crystal, symmetry, case, method, remark, result, expt.
copper tantalum selenide (110) [P4̄3m]/indium antimonide (110) [F4̄3m] heterojunction, -, -, r²SCAN+rVV10 with HSE06 band edges, -, valence offset (film less substrate) -0.88 eV; conduction offset (film less substrate) 1.43 eV, -
AgCrF₅, "C2/m, No. 12", -, HSE06, -, calculated least direct gap 2.17 eV, -
Y₃In₂Te₆, "C2/m, No. 12", -, r²SCAN+rVV10, -, "electrons per atom (filled shells, Te 5p) 4.5; band centre from the Fermi level (filled shells, Te 5p) -2.39 eV", -
Sr2AlNbO6, I4/m, "+2.4% uniaxial strain along [110], other dimensions held", BEEF-vdW, doubtful, "energy relative to the unstrained cell 5.099 meV/atom; uniaxial stress, positive in tension 5.720 GPa", -
Cu₂AgAu, "P4/mmm, No. 123", -, r2SCAN, -, states at the Fermi level per eV per atom of its element (Cu 3d) 0.088; states at the Fermi level per eV per atom of its element (Ag 4d) 0.049; states at the Fermi level per eV per atom of its element (Au 5d) 0.082, -
RuO2, P42/mnm, dilute C solute on O's site, r2SCAN, with a chemical potential of -1.79 eV for the replaced atom, heat of solution from its element 2.42 eV, -
NaCe₃S₆, "Cmc2₁, No. 36", -, r2SCAN, -, energy above hull 45 meV/atom; cohesive energy 5.11 eV/atom; density 4.30 g/cm³, -
Sc₂Hf₂C₃, "C2/m, No. 12", -, r2SCAN, -, states at the Fermi level 0.44 per eV per atom, -
BeZnS2, R3m, -1.6% biaxial strain in the (0001) plane, DD-RSH-CAM, -, calculated smallest direct gap 5.030 eV, -
NdGa₂(101̄2) [P6/mmm] on a lithium fluoride (100) [Fm3̄m] substrate, -, -, r²SCAN+rVV10, -, shortest distance across 2.52 Å; interface dipole 0.890 eV, -
YAgTe2, R-3m, -, r²SCAN+rVV10 shifted to the HSE06 gap, -, calculated onset above band gap 1.01 eV; onset of direct absorption at 10 per μm 2.81 eV; direct absorption at 589 nm 0.024 per μm; efficiency of an ideal solar cell 0.5 μm thick by direct absorption 5.3 %, -
M-YTaO4, C2/c, -, SevenNet-0+D3(BJ) (machine-learned potential), -, formation energy -3.35 eV per atom, "formation enthalpy -2067 kJ/mol (powder, 298 K, oxide melt solution calorimetry)"
Mg₆Bi₃As, "P3̄m1, No. 164", -, HSE06 with spin-orbit coupling, -, excess of the least direct gap over the band gap by HSE06 with spin-orbit coupling 0.02 eV; narrowing of HSE06's band gap by spin-orbit coupling 0.42 eV, -
VPt₂Sb₃, "P6̄m2, No. 187", -, r²SCAN+rVV10, -, largest atomic moment 2.29 μB; magnetisation 0.00 T; size of the spin polarisation at Fermi level 0.00 %; lead of parallel spins over the best other order -121 meV per magnetic atom, -
C₂₀H₂₂CuN₄O₈, "P1̄, No. 2", -, r²SCAN+rVV10, -, volume 8.7 Å³ per atom, -
Y₃Mg₃RhCuGa, "P6̄, No. 174", -, r2SCAN, -, shear modulus 29.7 GPa; Young's modulus 77.9 GPa; Poisson ratio 0.31; density 4.93 g/cm³; hydrostatic bulk modulus 67.9 GPa; universal anisotropy index 1.1, -
Ti₃TaNi₂, "P4/mmm, No. 123", -, r2SCAN, -, reflectance (450 nm) 48 %; reflectance (550 nm) 48 %; reflectance (633 nm) 56 %; reflectance (650 nm) 59 %, -
B2AsP, P-4m2, "P on B's site, in the growth that favours it most", r²SCAN with HSE06 band edges, -, formation energy with Fermi level at valence band top (charge +2) 2.05 eV; formation energy with Fermi level at valence band top (charge +1) 3.00 eV; formation energy with Fermi level at valence band top (charge 0) 4.53 eV; formation energy with Fermi level at valence band top (charge -1) 6.83 eV, -
V₁₃Fe₂, "P1̄, No. 2", -, r2SCAN, -, magnetic moment 0.15 μB per atom, -
KCr2Cl6, P-31m, -, r²SCAN+U+rVV10, -, site moments (Cr) 3.14 μB, -
Sr₂MgCu₃Ga₄, "P4̄m2, No. 115", -, r2SCAN, -, quadrupole coupling size (Mg) 2.80 MHz; highest NQR line (Mg) 0.841 MHz, -
huanzalaite (MgWO₄), -, "ε_[100] = -0.75%, uniaxial", PET-OMAD-S+D3(BJ) (machine-learned potential), -, volume 10.7 Å³ per atom, unstrained MgWO4 (P2/c): volume 11.00 Å³/atom (diffraction)
TlMnCr₂O₈, "C2/m, No. 12", -, r²SCAN+U, -, nearest neighbours (Cr–O) 1.60 Å; nearest neighbours (Mn–O) 1.92 Å; nearest neighbours (Tl–O) 2.85 Å, -
RhTi₃Se₆, "R3̄, No. 148", -, r2SCAN, -, elastic constant (C11) 138 GPa; elastic constant (C12) 38.1 GPa; elastic constant (C13) 44.6 GPa; elastic constant (C33) 125 GPa; elastic constant (C44) 51.2 GPa; elastic constant (C14) -1.2 GPa, -